First-principles data

- zinc-blende InP [F-43m], +0.75% biaxial strain in the (111) plane: Vashishta (force field) volume per atom 25 Å3/atom; vs experiment: unstrained InP (F-43m): volume 25.41 Å³/atom (diffraction)
- Mn3Cr3Se8 [R-3m]: r2SCAN+rVV10 largest atomic magnetic moment 4.20 Bohr magnetons, saturation magnetization 0.89 T, absolute DOS spin polarization at EF 100 %, energy advantage of parallel spin alignment over the best alternative arrangement 7 meV per magnetic atom
- BiTaO4 [#13]: r²SCAN magnetic moment 0.0 Bohr magnetons per atom
- BaZrTe3 [#194]: GGA-PBE lowest optical phonon frequency at Γ (imaginary shown as negative) -37.80 cm^-1
- Ge2SbAsTe5 [#156], (0001) plane strained biaxially by +1.6%: GLLB-SC calculated band gap Eg 0.4 eV
- CsV(CO3)2 [#148]: r²SCAN largest atomic magnetic moment 1.52 Bohr magnetons, saturation magnetization 0.00 T
- Rb2SiCl6 [#225]: r2SCAN+rVV10 density 2.97 g/cc, formation energy with respect to competing phases -9 meV per atom, cohesive energy 3.45 eV/atom
- NaGd(SO4)2·H2O [#154]: r2SCAN+rVV10 (remark: the magnetic order is undecided) largest atomic magnetic moment 6.90 Bohr magnetons, saturation magnetization 0.48 T
- beta-Li3Sb, at the lattice parameters of Li3Bi: GGA-PBEsol G_VRH 22.68 GPa, E_VRH 52.61 GPa, elastic stiffness coefficient c11 37.43 GPa, elastic stiffness coefficient c12 19.95 GPa, elastic stiffness coefficient c44 42.01 GPa
- Al5Ga3N8 [P-4]: PBE+D3(BJ) (remark: doubtful: it includes the strain energy of another functional's geometry) ΔHf -1.1 eV/atom
- rhombohedral ZnIn2S4 [#160]: r2SCAN+rVV10 volume per atom 23 Å3/atom; vs experiment: volume 22.65 Å³/atom (diffraction)
- Ba4P2O [#64]: r2SCAN+rVV10 ΔHf -1.7 eV/atom
- RuCl2F2 [Pbam]: r2SCAN+rVV10 ΔHf -1.4 eV/atom
- ScWO4 [#65]: r2SCAN+U volume per atom 12 Å3/atom
- LaScTa2O8 [#5]: PBE+rVV10L (remark: doubtful: it includes the strain energy of another functional's geometry) ΔHf -3.2 eV/atom
- KPbLuF6 [#36]: GGA-PBE magnetic moment 0.0 Bohr magnetons per atom
- NaIn2GaF6 [#225]: the Bethe-Salpeter equation (on r2SCAN's bands) BSE binding energy of the lowest singlet exciton 0.498 eV, first bright exciton energy above S1 128 meV, energy of the first non-dark singlet exciton relative to the lowest singlet 128 meV, total oscillator strength f_tot of the first bright exciton 9.71 per nm³, f_osc (first bright exciton, optimal polarization) 9.7 per nm³
- AlRhO2(OH)2 [#6]: r2SCAN+rVV10 volume per atom 8 Å3/atom
- CaC2-type BaO2, (001) plane strained biaxially by -2.4%: GGA-PBEsol lattice parameter a 3.683 Å, c 6.838 Å, density 6.063 g/cc, mean distance to the closest neighbouring atom 1.880 Å, distance from Ba to its farthest first-shell neighbor 2.707 Å, ε⊥ (normal to the (001) plane) 1.272 %; vs experiment: unstrained BaO2 (CaC2 type, I4/mmm): a = 5.384 Å (larger face-centred tetragonal cell); unstrained BaO2 (tetragonal, I4/mmm): density 5.43 g/cm³
- SnIBr [#62]: r2SCAN, of the electrons alone, at long wavelengths optical anisotropy Δn 0.337, n 2.506
- AlAs: rVV10 (remark: doubtful) conduction-band effective mass 0.33 m_e; vs experiment: electron mass 0.35 m_e (density-of-states, approximate)
- GdPtHg [#189]: r²SCAN largest atomic magnetic moment 7.13 Bohr magnetons, saturation magnetization 1.32 T, absolute DOS spin polarization at EF 19 %, energy advantage of parallel spin alignment over the best alternative arrangement 14 meV per magnetic atom
- WNb3 [#123]: r²SCAN volume per atom 17 Å3/atom
- AcAgBi2 [#129]: phonons alone in r2SCAN, at 300 K r2SCAN electron mean free path at room temperature 7.9 nm